DFT results

Formula, Symmetry, Case, Method, Result, observed
MnPd4Au7, P-1, -, DFT (r2SCAN), nearest neighbours (Au–Au) 2.79 Å; nearest neighbours (Mn–Pd) 2.79 Å; nearest neighbours (Pd–Au) 2.81 Å, -
La3PtSi3, C2/m, -, DFT (r2SCAN), states at the Fermi level per eV per atom of its element (La 5d) 0.52; states at the Fermi level per eV per atom of its element (La 4f) 0.053; states at the Fermi level per eV per atom of its element (Pt 5d) 0.17; states at the Fermi level per eV per atom of its element (Si 3p) 0.19, -
Sc6PtSn2, P-62m, -, DFT (r2SCAN), elastic constant (C11) 122 GPa; elastic constant (C12) 54.2 GPa; elastic constant (C13) 75.0 GPa; elastic constant (C33) 76.9 GPa; elastic constant (C44) 54.3 GPa, -
löllingite (iron diarsenide), -, 4 GPa, DFT (PBEsol), volume 14.4 Å³ per atom, FeAs2 (Pnnm) at ambient pressure: volume 15.23 Å³/atom (diffraction)
IrIn3, P42/mnm, "(100) slab, terminated by 2 In over IrIn2", DFT (r2SCAN), work function 4.32 eV, -
Tl2GeS3, P-1, -, r2SCAN + SOC, r2SCAN gap with the coupling 1.71 eV, band gap 2.3 eV
C3H5ClCu2N4S, C2/c, -, hybrid DFT (HSE06), theoretical least direct gap 3.75 eV; theoretical band gap with spin-orbit coupling 3.71 eV, -
"AuSn4 (110) deposited on NaBr (100), lattice match 2", -, -, r2SCAN+rVV10, shortest distance across 3.30 Å; interface dipole 0.419 eV, -